DFT results

Compound	Space group	Method	Result	measured
LuPd2Sn	Fm-3m	PET-OMAD-S (machine-learned potential)	lowest zone-center optical phonon frequency (negative if imaginary) 74.92 cm^-1; mean linear thermal expansivity at 300 K 18.68 ×10⁻⁶ K⁻¹; mode-averaged Grüneisen parameter at T = 300 K 3.016; Cp(300 K) 102.80 J/(mol K); standard entropy at 298.15 K 186.48 J/(mol K)	-
PdS	P42/mmc	PET-OMAD-S (machine-learned potential)	lowest zone-center optical phonon frequency (negative if imaginary) 120.4 cm^-1; mean linear thermal expansivity at 300 K 8.755 ×10⁻⁶ K⁻¹; in-plane (⊥ c) coefficient of linear thermal expansion at 300 K 15.39 ×10⁻⁶ K⁻¹; linear thermal expansion coefficient parallel to the c axis at 300 K -4.513 ×10⁻⁶ K⁻¹; mode-averaged Grüneisen parameter at T = 300 K 1.202; Cp(300 K) 44.36 J/(mol K)	PdS (P42/m): heat capacity 43.64 J/(mol K) (298.15 K, adiabatic)
Li₂PtIn	#216	DFT (PBEsol)	lowest zone-center optical phonon frequency (negative if imaginary) 136.7 cm^-1; mean linear thermal expansivity at 300 K 15.28 ×10⁻⁶ K⁻¹; mode-averaged Grüneisen parameter at T = 300 K 1.553; Cp(300 K) 92.44 J/(mol K); standard entropy at 298.15 K 127.60 J/(mol K)	-
Nb2BAs	P63/mmc	DFT (PBEsol)	lowest zone-center optical phonon frequency (negative if imaginary) 127.2 cm^-1; mean linear thermal expansivity at 300 K 5.536 ×10⁻⁶ K⁻¹; mode-averaged Grüneisen parameter at T = 300 K 1.440; Cp(300 K) 83.16 J/(mol K); standard entropy at 298.15 K 87.84 J/(mol K)	-
D022 vanadium trialuminide (VAl3)	#139	DFT (PBEsol)	lowest zone-center optical phonon frequency (negative if imaginary) 220.7 cm^-1; mean linear thermal expansivity at 300 K 10.05 ×10⁻⁶ K⁻¹; in-plane (⊥ c) coefficient of linear thermal expansion at 300 K 9.694 ×10⁻⁶ K⁻¹; linear thermal expansion coefficient parallel to the c axis at 300 K 10.77 ×10⁻⁶ K⁻¹; mode-averaged Grüneisen parameter at T = 300 K 1.544; Cp(300 K) 87.68 J/(mol K)	-
cristobalite-type BAsO4	I-4	DFT (PBEsol)	lowest zone-center optical phonon frequency (negative if imaginary) 203.3 cm^-1; mean linear thermal expansivity at 300 K 6.332 ×10⁻⁶ K⁻¹; mode-averaged Grüneisen parameter at T = 300 K 0.442; Cp(300 K) 89.94 J/(mol K); standard entropy at 298.15 K 81.54 J/(mol K)	-
MoWC₂	#164	DFT (PBEsol)	lowest zone-center optical phonon frequency (negative if imaginary) 193.9 cm^-1; mean linear thermal expansivity at 300 K 4.798 ×10⁻⁶ K⁻¹; in-plane (⊥ c) coefficient of linear thermal expansion at 300 K 5.865 ×10⁻⁶ K⁻¹; linear thermal expansion coefficient parallel to the c axis at 300 K 2.666 ×10⁻⁶ K⁻¹; mode-averaged Grüneisen parameter at T = 300 K 1.825; Cp(300 K) 74.92 J/(mol K)	-
HfZr₂C₃	#139	PET-OMAD-S (machine-learned potential)	lowest zone-center optical phonon frequency (negative if imaginary) 133.7 cm^-1; mean linear thermal expansivity at 300 K 4.495 ×10⁻⁶ K⁻¹; mode-averaged Grüneisen parameter at T = 300 K 1.212; Cp(300 K) 115.38 J/(mol K); standard entropy at 298.15 K 114.24 J/(mol K)	-
InBN2	P-4m2	PET-OMAD-S (machine-learned potential)	lowest zone-center optical phonon frequency (negative if imaginary) 252.3 cm^-1; mean linear thermal expansivity at 300 K 5.852 ×10⁻⁶ K⁻¹; in-plane (⊥ c) coefficient of linear thermal expansion at 300 K 4.740 ×10⁻⁶ K⁻¹; linear thermal expansion coefficient parallel to the c axis at 300 K 8.077 ×10⁻⁶ K⁻¹; mode-averaged Grüneisen parameter at T = 300 K 1.384; Cp(300 K) 64.84 J/(mol K)	-
antifluorite potassium oxide (K2O)	-	DFT (PBEsol)	lowest zone-center optical phonon frequency (negative if imaginary) 155.7 cm^-1; Cp(300 K) 74.22 J/(mol K); standard entropy at 298.15 K 103.26 J/(mol K)	heat capacity 77.4 J/(mol K) (298.15 K), standard entropy 98 J/(mol K) (298 K)
Heusler LuPd₂Pb	-	DFT (PBEsol)	lowest zone-center optical phonon frequency (negative if imaginary) 75.79 cm^-1; mean linear thermal expansivity at 300 K 17.39 ×10⁻⁶ K⁻¹; mode-averaged Grüneisen parameter at T = 300 K 2.770; Cp(300 K) 103.64 J/(mol K); standard entropy at 298.15 K 197.72 J/(mol K)	-
TaW₂	#139	PET-OMAD-S (machine-learned potential)	lowest zone-center optical phonon frequency (negative if imaginary) 153.8 cm^-1; mean linear thermal expansivity at 300 K 5.293 ×10⁻⁶ K⁻¹; mode-averaged Grüneisen parameter at T = 300 K 1.636; Cp(300 K) 72.12 J/(mol K); standard entropy at 298.15 K 103.77 J/(mol K)	-
L12 ZrIr₃	-	PET-OMAD-S (machine-learned potential)	lowest zone-center optical phonon frequency (negative if imaginary) 137.6 cm^-1; mean linear thermal expansivity at 300 K 7.101 ×10⁻⁶ K⁻¹; mode-averaged Grüneisen parameter at T = 300 K 2.147; Cp(300 K) 96.64 J/(mol K); standard entropy at 298.15 K 139.60 J/(mol K)	-
γ''-NbNi3	I4/mmm	DFT (PBEsol)	lowest zone-center optical phonon frequency (negative if imaginary) 181.8 cm^-1; mean linear thermal expansivity at 300 K 8.953 ×10⁻⁶ K⁻¹; in-plane (⊥ c) coefficient of linear thermal expansion at 300 K 7.786 ×10⁻⁶ K⁻¹; linear thermal expansion coefficient parallel to the c axis at 300 K 11.29 ×10⁻⁶ K⁻¹; mode-averaged Grüneisen parameter at T = 300 K 1.914; Cp(300 K) 95.24 J/(mol K)	-
CsCaH₃ (cesium calcium hydride)	#221	DFT (PBEsol)	lowest zone-center optical phonon frequency (negative if imaginary) 113.8 cm^-1; mean linear thermal expansivity at 300 K 16.91 ×10⁻⁶ K⁻¹; mode-averaged Grüneisen parameter at T = 300 K 0.868; Cp(300 K) 84.20 J/(mol K); standard entropy at 298.15 K 107.75 J/(mol K)	-
LiIrAl₂	#225	PET-OMAD-S (machine-learned potential)	lowest zone-center optical phonon frequency (negative if imaginary) 204.1 cm^-1; mean linear thermal expansivity at 300 K 10.83 ×10⁻⁶ K⁻¹; mode-averaged Grüneisen parameter at T = 300 K 1.595; Cp(300 K) 87.40 J/(mol K); standard entropy at 298.15 K 99.32 J/(mol K)	-